Simulation summary

- Au1 Co2 Nb2 [P4/mbm]: DFT (r2SCAN) magnetic moment per atom 0.00 μ_B/atom
- Ag2 Pd6 Pt1 [C2/m]: DFT (r2SCAN) magnetic moment per atom 0.20 μ_B/atom
- Ce2RuRh3P4 [P-4m2]: DFT (r2SCAN) magnetic moment per atom 0.00 μ_B/atom
- Co1 Fe1 Ni4 Pt4 [P4mm]: rMS-RPBEl magnetic moment per atom 0.96 μ_B/atom
- Co2 Sc1 Ti1 [P4/mmm]: DFT (LDA) magnetic moment per atom 0.00 μ_B/atom
- CoPd [R-3m], at 9 GPa: vdW-DF2 magnetic moment per atom 1.04 μ_B/atom; vs lab value: CoPd (alloy, Fm-3m) at ambient pressure: saturation moment per atom 1.165 μB (magnetic induction)
- Ag2 Cl6 Li1 Mn1 [P1]: r²SCAN+U magnetic moment per atom 0.40 μ_B/atom
- N4 Ta1 Ti3 [Pm-3m]: r²SCAN+rVV10 magnetic moment per atom 0.00 μ_B/atom
- Ni7 Sn1 [P-6m2], (0001)-plane biaxial strain: -3.6%: SCAN+rVV10 magnetic moment per atom 0.43 μ_B/atom
- orthorhombic zinc monoarsenide: DFT (r2SCAN) magnetic moment per atom 0.00 μ_B/atom
- K1 O5 Sr2 Ta1 [Immm]: DFT (r2SCAN) magnetic moment per atom 0.00 μ_B/atom
- TaV2O6 [P1]: r²SCAN+U magnetic moment per atom 0.00 μ_B/atom
- FeTh2S5 [C2/c]: DFT (r2SCAN) magnetic moment per atom 0.00 μ_B/atom
- H1 Mn6 Ru2 [I4/mmm]: DFT (r2SCAN) magnetic moment per atom 0.97 μ_B/atom
- Al2 Ga1 Li1 N2 O2 [P-4m2]: hybrid DFT (HSE06) magnetic moment per atom 0.00 μ_B/atom
- Cr1 Ti1 W1 [I4mm]: DFT (r2SCAN) magnetic moment per atom 0.07 μ_B/atom